Simulation summary

Formula & Symmetry & Case & observed & Theory & Atomic volume [Å³/atom] \\
\hline
orthorhombic strontium cobaltite & Cmc21, #36 & - & SrCoO3 (Pm-3m): volume 11.23 Å³/atom (diffraction) & r2SCAN+U & 11.4 \\
rhombohedral Li4PrEr3Te8 & R-3m, #166 & - & - & r2SCAN+rVV10 & 28.5 \\
rhombohedral Nb7Mn6 & R-3m, #166 & - & - & PBEsol & 14.3 \\
cubic NbW & Pm-3m, #221 & - & - & PBEsol & 16.5 \\
monoclinic C17H10F5FeNO & P21, #4 & - & - & r2SCAN+rVV10 & 9.7 \\
tetragonal Mg4CuZn & I422, #97 & - & - & LDA & 18.1 \\
orthorhombic YSeI & Pmmn, #59 & - & - & MACE-MPA-0+D3(BJ) (machine-learned potential) & 34.7 \\
tetragonal TiV2Ga4 & I4/mmm, #139 & - & - & r2SCAN & 14.7 \\
monoclinic Ag2HfBr5Cl & Cm, #8 & - & - & PET-OMAD-S+D3(BJ) (machine-learned potential) & 25.7 \\
monoclinic YLuCl2Br4 & C2, #5 & (001)-plane biaxial strain: -0.75% & - & rev-vdW-DF2 & 32.1 \\
FeCoIr2 & P4/mmm & - & - & r2SCAN & 13.0 \\
SrZn2GaGe & Fmm2 & - & - & PBEsol+D3(BJ) & 18.8 \\